Calculated properties

Ba2GaGe (#11) by r2SCAN => magnetic moment 0.00 μB/atom
RbPtTeO6 (#149) by r2SCAN => magnetic moment 0.11 μB/atom
Hf2Ti3Fe2 (#12) by r2SCAN => magnetic moment 0.00 μB/atom
LiMn2(PO4)2·2H2O (P1) by r2SCAN+U => magnetic moment 0.00 μB/atom
AgCu3O4 (#84) by r2SCAN+U => magnetic moment 0.00 μB/atom
Au4Cd9 (#139) by r2SCAN => magnetic moment 0.00 μB/atom
CuAl2-type FeSn2 by PBEsol => magnetic moment 0.47 μB/atom
LaCmBr3Cl3 (#174), +1.5% strain applied along the [11-20] axis by r2SCAN+SOC => magnetic moment 0.86 μB/atom
RhAu (#123) by r2SCAN => magnetic moment 0.56 μB/atom
RhPd2Ag (#166) by r2SCAN => magnetic moment 0.45 μB/atom
Ti11Ni4Ga9 (#65) by r2SCAN => magnetic moment 0.17 μB/atom
DyIBr (P21/m) by TM => magnetic moment 1.42 μB/atom
Gd2YCuAl3Si2 (#38) by r2SCAN => magnetic moment 0.00 μB/atom
CuFe2O2(PO4)2 (#14) by r2SCAN+U => magnetic moment 0.00 μB/atom
Rh2MnAl (P4/mmm) by PBEsol+SOC => magnetic moment 1.01 μB/atom
CuU3O10 (P-1) by r2SCAN => magnetic moment 0.00 μB/atom
Hf4Fe3Zn (#123) by r2SCAN => magnetic moment 0.06 μB/atom
K2Si3O7 (#36) by r2SCAN => magnetic moment 0.00 μB/atom
Bi10Te3 (#166) by r2SCAN+D4 => magnetic moment 0.00 μB/atom
Y2Al2C3 (C2/m) by r2SCAN => magnetic moment 0.00 μB/atom
TaV3O6 (#146) by r2SCAN+U+rVV10 => magnetic moment 0.20 μB/atom
LiCeBi2 (P4/nmm) by r2SCAN+rVV10 => magnetic moment 0.00 μB/atom [measured: saturation moment per atom 0.315 μB (tetragonal CeTX2 type, in a saturating field, in the basal plane, 1.8 K, isothermal magnetisation)]
FePt2Zn (#47) by r2SCAN => magnetic moment 0.95 μB/atom
Y3Au4Ga7 (#12) by r2SCAN => magnetic moment 0.00 μB/atom
TiCoRhCu (#47) by r2SCAN => magnetic moment 0.21 μB/atom
Ti2NbO (Cmmm) by r2SCAN => magnetic moment 0.00 μB/atom
TiFeCoSi (#216) by r2SCAN => magnetic moment 0.00 μB/atom [measured: saturation moment per atom 0.3108 μB (magnetometry)]
CoHf6N4 (#63) by r2SCAN => magnetic moment 0.00 μB/atom
V2CAs MAX phase by PBE => magnetic moment 0.00 μB/atom
Zr5Ti3Co2Ag6 (#107), pressurized to 10 GPa by PBEsol => magnetic moment 0.05 μB/atom
KGdTe4 (#125) by r2SCAN+rVV10 => magnetic moment 0.00 μB/atom
SrFeNiP2 (#119) by r2SCAN => magnetic moment 0.00 μB/atom